DFT results

lithium telluride (110) (Fm$\bar{3}$m) on top of silver gallium telluride (101) (I$\bar{4}$2d); r²SCAN+rVV10; interface separation energy: 0.308 J/m2; minimum interfacial distance: 2.76 Å; interface dipole potential step ΔV: -0.500 eV
CsKPtF$_{6}$ in No. 163; r²SCAN with spin–orbit coupling; VB spin splitting: 0.00 meV; valence-band spin-splitting strength α$_{v}$: 0.00 eV Å; conduction-band spin splitting: 0.00 meV; linear spin-splitting coefficient of the conduction band: 0.00 eV Å
CsRbHfTe$_{3}$ in No. 15; r²SCAN+rVV10; normalized first moment of the occupied Te 5s projected density of states about the VBM: -10.31 eV; tellurium 5p occupation number per atom: 4.8; normalized first moment of the occupied Te 5p projected density of states about the VBM: -1.80 eV
Tl$_{2}$Sn$_{2}$Si$_{2}$O$_{7}$ in No. 164; DFT-r2SCAN; hull distance: 0.0 meV atom⁻¹; cohesive energy per atom: 5.13 eV per atom; ρ: 6.22 g cm⁻³; DFT+SOC formation energy: -2.025 eV per atom
Ir$_{2}$SiO$_{7}$ in No. 3; r²SCAN+rVV10; volume: 11.8 A^3/atom
ordered Mg$_{3}$In$_{1.5}$Al$_{0.5}$ in No. 164; DFT-r2SCAN; σ$_{abs}$/V for a small spherical nanoparticle in water at λ = 400–700 nm: 5.2 μm²/μm³; σ$_{abs}$/V for a small spherical nanoparticle in water at λ = 700–1350 nm: 1.2 μm²/μm³
orthorhombic AgAlO$_{2}$; DFT-r2SCAN; bulk modulus B: 122 GPa
Ca2FeN2 in C2/m; DFT-r2SCAN; b-axis electron effective mass: 0.45 m_0; electron effective mass at 14° from c*: 3.7 m_0; effective mass of electrons at an angle of 14° to the crystallographic a axis: 5.4 m_0
V$_{5}$Mo$_{2}$ in No. 166, on the lattice of Nb5Mo2; DFT-HSE06; computed E$_{gap}$: 0.00 eV
Ca$_{2}$ScTaO$_{6}$ in No. 123; r²SCAN+D3(BJ)-ATM; E$_{f}$: -3.37 eV per atom
NbGaF$_{3}$ in No. 221; DFT-PBEsol; E$_{f}$: -1.62 eV per atom
Cu$_{2}$ZrSe$_{2}$S in No. 12; DFT-HSE06; computed E$_{gap}$: 1.19 eV
LaSbF$_{8}$ in No. 11, electron carriers; r²SCAN with spin–orbit coupling; thermopower at 900 K for a doping level of 1e+18 cm⁻³: -641 μV/K; thermopower at 900 K for a doping level of 1e+19 cm⁻³: -443 μV/K; thermopower at 900 K for a doping level of 1e+20 cm⁻³: -250 μV/K; thermopower at 900 K for a doping level of 1e+21 cm⁻³: -81 μV/K
RuOCl$_{2}$ in No. 71; r²SCAN+rVV10 and HSE06; ε$_{∞}$: 12.7; vibrational part of the static dielectric constant: 12.0; index of refraction (n): 3.56; linear birefringence: 3.278; normal-incidence reflectivity from ε$_{∞}$: 0.315; electronic contribution to the polarizability: 13.8 Å³ per formula unit
DyPt3B in P4mm; r²SCAN with spin–orbit coupling (remark: The undoped crystal's own electrons and holes change the coefficient by 10 μV/K or more up to 10²¹ per cm³ at 300 K, up to 10²¹ at 600 K and up to 10²¹ at 900 K, and the second set's often at heavier doping and lower temperature too. Those values, of which some even have their sign reversed, hang on the overlap, and on giving electrons and holes the same relaxation time. r2SCAN can close a real gap. In the DFT code and without spin-orbit coupling, HSE06 gives these bands no gap); undoped Seebeck coefficient α at room temperature (scattering rate ∝ DOS): -5 μV/K; undoped Seebeck coefficient α at 600 K (scattering rate ∝ DOS): -4 μV/K; undoped Seebeck coefficient α at 900 K (scattering rate ∝ DOS): -4 μV/K
Ca2P in Fm-3m; r²SCAN+rVV10; σ$_{abs}$/V for a small spherical nanoparticle in water at λ = 400–700 nm: 9.9 μm²/μm³; σ$_{abs}$/V for a small spherical nanoparticle in water at λ = 700–1350 nm: 16 μm²/μm³
Gd$_{2}$Si$_{2}$O$_{7}$ in No. 12; DFT-HSE06; frequency of the lowest Γ-point optical mode (negative values denote imaginary frequencies): 78.10 1/cm
Li5NbO5 in C2/m, (001) surface, ending in half a plane of Li over Li and O; DFT-r2SCAN; outward relaxation of surface Li atoms relative to the slab center: -0.23 Å
Hf$_{3}$SeS$_{5}$ in No. 146; HSE06+D3(BJ); computed E$_{g}$ (direct): 2.220 eV; orientationally averaged effective hole mass (harmonic average): 0.573 m_0; vs observed: Hf3SeS5 (alloy, P-3m1): band gap = 1.73 eV (300 K, optical absorption edge)
RbErS$_{2}$ (0001) (R$\bar{3}$m) on top of gallium arsenide (111)B (F$\bar{4}$3m); r²SCAN+rVV10; interface separation energy: 0.606 J/m2; minimum interfacial distance: 2.23 Å; interface dipole potential step ΔV: -4.89 eV
TiTa$_{3}$O$_{6}$ in No. 148; r²SCAN+U; average Bader volume of Ti: 7.2 Å³; average Bader volume of Ta: 12.1 Å³; average Bader volume of O: 13.8 Å³
TiN(001) on ZrO2(110) (polar orthorhombic hafnia structure); r²SCAN+rVV10; equilibrium interfacial distance d$_{0}$: 2.04 Å
BaAgAs in No. 194; r²SCAN+rVV10; arsenic 4p occupation number per atom: 4.6; normalized first moment of the occupied As 4p projected density of states about the VBM: -2.36 eV
Lu$_{11}$Y$_{5}$O$_{24}$ in No. 5; DFT-r2SCAN; ε$_{∞}$: 3.83; vibrational part of the static dielectric constant: 8.95; index of refraction (n): 1.96; linear birefringence: 0.001; normal-incidence reflectivity from ε$_{∞}$: 0.105; electronic contribution to the polarizability: 65.8 Å³ per formula unit
Ir$_{3}$AlSi$_{3}$ in No. 92, (103) facet; DFT-r2SCAN; surface energy per unit area: 1.78 J/m2
CoNi$_{2}$Pt$_{4}$Cu in No. 99; DFT-r2SCAN; E$_{f}$: -0.15 eV per atom
Ca$_{2}$LaMgN in No. 123; r²SCAN+rVV10; real dielectric function ε$_{1}$(633 nm): 7.3; imaginary part of the dielectric function at 633 nm: 9.2
ordered Sr$_{0.5}$Ca$_{0.5}$O in No. 166, +2% biaxial strain in the (0001) plane; rigid-ion Morse (force field); ΔE vs. the undeformed cell: 5.318 meV atom⁻¹; average in-plane stress (tensile positive): 2.715 GPa
CdPb4SSe4 in I4/m; PET-MAD-S 1.6 (machine-learned potential); volume: 27.7 A^3/atom
WC-type NbN, -3% biaxial strain in the (10-10) plane; mBEEF; density of states within about 0.2 eV of the Fermi energy: 0.103 states/eV per atom; ΔE vs. the undeformed cell: 49.33 meV atom⁻¹; average in-plane stress (tensile positive): -25.07 GPa
Hf3Te in P1, Se substituting for Te, 1 in 8; DFT-r2SCAN; unit-cell parameter a: 5.556 Å; b lattice parameter: 8.380 Å; lattice parameter c: 8.394 Å; doped-site bond distance d$_{avg}$, averaged over the 9 nearest neighbours: 2.837 Å; per-atom volume change ΔV/V$_{0}$: -1.130 %
As$_{5}$Te$_{7}$At in No. 8; r²SCAN+rVV10; computed minimum direct band gap: 0.55 eV; bandgap calculated with spin–orbit coupling (SOC): 0.35 eV; computed direct band gap with SOC: 0.38 eV